DFT results

crystal	space group	method	result	expt.
rhombohedral Li₂Ni₃SbO₈	R3̄, No. 148	r2SCAN+U	Curie temperature 27 K; mean field temperature 33 K; Curie Weiss temperature 33 K; magnon bandwidth 30 meV; spin wave stiffness 75 meV Å²; exchange stiffness 0.63 pJ/m	-
trigonal KCaMoF₆	P3̄1c, No. 163	r2SCAN+U	Curie temperature 0.46 K; mean field temperature 0.58 K; Curie Weiss temperature 0.58 K; magnon bandwidth 0.13 meV; spin wave stiffness 0.62 meV Å²; exchange stiffness 0.00 pJ/m	-
triclinic PbFe₂(P₂O₇)₂	P1̄, No. 2	r2SCAN+U	Curie temperature 31 K; mean field temperature 47 K; Curie Weiss temperature -60 K; magnon bandwidth 5.5 meV	-
triclinic CsHfCl₁₄	P1, No. 1	r2SCAN+rVV10	Curie temperature 0.91 K; mean field temperature 2.3 K; Curie Weiss temperature 2.3 K; magnon bandwidth 2.4 meV	-
RbSnVCl6	P312	r2SCAN+U+rVV10	Curie temperature 12 K; mean field temperature 26 K; Curie Weiss temperature 26 K; magnon bandwidth 10 meV	-
tetragonal Ta₄MnNi	I422, No. 97	DFT-r2SCAN	Curie temperature 272 K; mean field temperature 326 K; Curie Weiss temperature 326 K; magnon bandwidth 169 meV	-
monoclinic MnScO₃	P2₁/c, No. 14	r2SCAN+U	Curie temperature 33 K; mean field temperature 54 K; Curie Weiss temperature 53 K; magnon bandwidth 14 meV; spin wave stiffness 15 meV Å²; exchange stiffness 0.44 pJ/m	Curie-Weiss temperature = -100 K (roughly, from the magnetic susceptibility)
rhombohedral V₃Mo₃Al₂	R32, No. 155	DFT-r2SCAN	Curie temperature 63 K; mean field temperature 73 K; Curie Weiss temperature 73 K; magnon bandwidth 164 meV	-